Calculated properties

DFT-HSE06 predicts that RbK3Zn2H8 (P-3m1) has a computed least direct gap of 4.26 eV and a computed band gap with spin-orbit coupling of 4.26 eV. r2SCAN+U gives tetragonal nickel gallium chromium oxide (NiGaCrO<sub>4</sub>) (P4<sub>1</sub>22, No. 91) a computed least direct gap of 3.31 eV. DFT-r2SCAN gives trigonal strontium iridium oxide (SrIr<sub>2</sub>O<sub>6</sub>) (P-31m, No. 162) a computed least direct gap of 0.44 eV and a computed band gap with spin-orbit coupling of 0.13 eV. DFT-HSE06 predicts that Co2OF3 (C2/m) has a computed least direct gap of 2.16 eV. DFT-HSE06 predicts that monoclinic rubidium holmium bismuth sulfide (Rb<sub>2</sub>HoBiS<sub>4</sub>) (P2/m, No. 10) (remark: 4f levels left out) has a computed least direct gap of 2.98 eV. DFT-HSE06 gives CsDyZnTe3 (Cmcm) (remark: 4f levels left out) a computed least direct gap of 2.13 eV. When it is measured, the band gap is 2.12 eV (approximate value). DFT-HSE06 gives CsLiSnS2 (C2/m) a computed least direct gap of 2.30 eV, a computed band gap with spin-orbit coupling of 2.05 eV and a computed least direct gap with spin-orbit coupling of 2.28 eV. GW (G0W0@r2SCAN) predicts that monoclinic niobium oxide (Nb<sub>2</sub>O<sub>5</sub>) (P2<sub>1</sub>/m, No. 11) has a computed least direct gap of 4.62 eV, a quasiparticle weight at valence top of 0.75, a quasiparticle weight at conduction bottom of 0.79, a computed band gap with spin-orbit coupling of 4.43 eV and a computed least direct gap with spin-orbit coupling of 4.62 eV. In the lab, Nb2O5 (orthorhombic T-phase, Pbam) shows a band gap of 3.42 eV (powder, UV-vis spectroscopy). In the lab, Nb2O5 (phase not stated) shows a band gap of 3.41 eV. DFT-HSE06 gives cubic cadmium zinc iodide (CdZnI<sub>4</sub>) (P-43n, No. 218) a computed least direct gap of 3.97 eV. DFT-HSE06 gives triclinic strontium bismuth oxide (Sr<sub>3</sub>Bi<sub>4</sub>O<sub>9</sub>) (P1, No. 1) a computed least direct gap of 3.16 eV. DFT-HSE06 predicts that monoclinic gold indium iodide (AuInI<sub>4</sub>) (C2/c, No. 15) has a computed least direct gap of 2.83 eV and a computed band gap with spin-orbit coupling of 2.61 eV. DFT-HSE06 gives rhombohedral titanium vanadium oxide (TiVO<sub>3</sub>) (R-3, No. 148) a computed least direct gap of 1.91 eV. DFT-HSE06 predicts that quadruple perovskite DyCu3Fe4O12 (Im-3) (remark: 4f levels left out) has a computed least direct gap of 2.06 eV. DFT-HSE06 predicts that orthorhombic terbium yttrium chromium oxide (TbYCr<sub>2</sub>O<sub>8</sub>) (F222, No. 22) (remark: 4f levels left out) has a computed least direct gap of 2.30 eV. DFT-HSE06 gives monoclinic BrF<sub>2</sub>KSn (P2<sub>1</sub>/m, No. 11) a computed least direct gap of 4.66 eV, a computed band gap with spin-orbit coupling of 4.49 eV and a computed least direct gap with spin-orbit coupling of 4.61 eV. DFT-HSE06 predicts that cubic sodium magnesium rhodium hydride (NaMgRhH<sub>6</sub>) (F-43m, No. 216) has a computed least direct gap of 5.02 eV and a computed band gap with spin-orbit coupling of 3.99 eV.